Calculated properties

## trigonal CoZnS₂ (space group P3m1, #156)
DFT-r2SCAN results
density ρ: 4.13 g/cm^3
atomisation energy per atom: 3.75 eV atom⁻¹

## griceite (lithium fluoride)
DFT-PBE results
average electron effective mass: 0.86 mₑ

## cubic indium phosphide (space group F-43m, #216), -1.5% strain along [111], no Poisson relaxation
DFT (LDA) results
strain energy: 2.294 meV atom⁻¹
uniaxial stress (tension positive): -1.974 GPa

## HfBeB (space group P-6m2)
phonons alone in r2SCAN, at 300 K results
electron MFP at 300 K from r²SCAN: 9.5 nm

## rhombohedral AuNiF₆ (space group R-3, #148), double counting: following, kelvin: 600
PBEsol+DMFT at 600 K, paramagnetic results
DMFT gap in the paramagnetic phase: 0.0 eV
largest long-lived local moment along one axis in paramagnetic DMFT: 1.9 Bohr magnetons
maximum DMFT instantaneous local moment √⟨m_z²⟩: 1.92 Bohr magnetons

## rhombohedral In₇Nb₂C (space group R-3m, #166)
DFT-r2SCAN results
density ρ: 7.62 g/cm^3
DOS at the Fermi level: 0.375 per eV per atom

## cubic gadolinium fluoride (space group Fm-3m, #225)
DFT-r2SCAN results
remark: the magnetic order is undecided
magnetization M: 1.75 Bohr magnetons per atom
experiment: GdF3 (Pnma): saturation moment per atom 1.75 μB (powder, 2 K, VSM magnetometry)

## cubic Ir₇Sc₄Si₆ (space group Im-3m, #229)
DFT-r2SCAN results
density ρ: 10.89 g/cm^3
atomisation energy per atom: 6.66 eV atom⁻¹
DOS at the Fermi level: 0.37 per eV per atom